Computed values

compound & symmetry & method & mean atomic volume [Å³/atom] & experimental value \\
\hline
alpha-molybdenum diboride & - & r2SCAN meta-GGA & 9 & volume 8.36 Å³/atom (diffraction) \\
Li2Nb(PO4)2 & Pnnm & r2SCAN meta-GGA & 13 & - \\